Simulation summary

DFT-r2SCAN run on Sm4Si2O7Se3 [I41/amd, #141] finished: conduction-band effective mass = 2.00 m_e
DFT-r2SCAN run on MgZr2Ir5B2 [P4/mbm, #127] finished: density of states at the Fermi level = 0.25 per eV per atom
r2SCAN + spin-orbit coupling run on TiCoRhIr [Pmmm, #47] finished: m_orb(Co) for M ∥ a = 0.061 Bohr magnetons, Co orbital magnetic moment (spin quantization axis along b) = 0.056 Bohr magnetons
DFT-r2SCAN run on CaCu5-type YCu5 [P6/mmm] finished: V/N = 14.5 Å³ per atom; vs experiment: volume 14.76 Å³/atom (diffraction)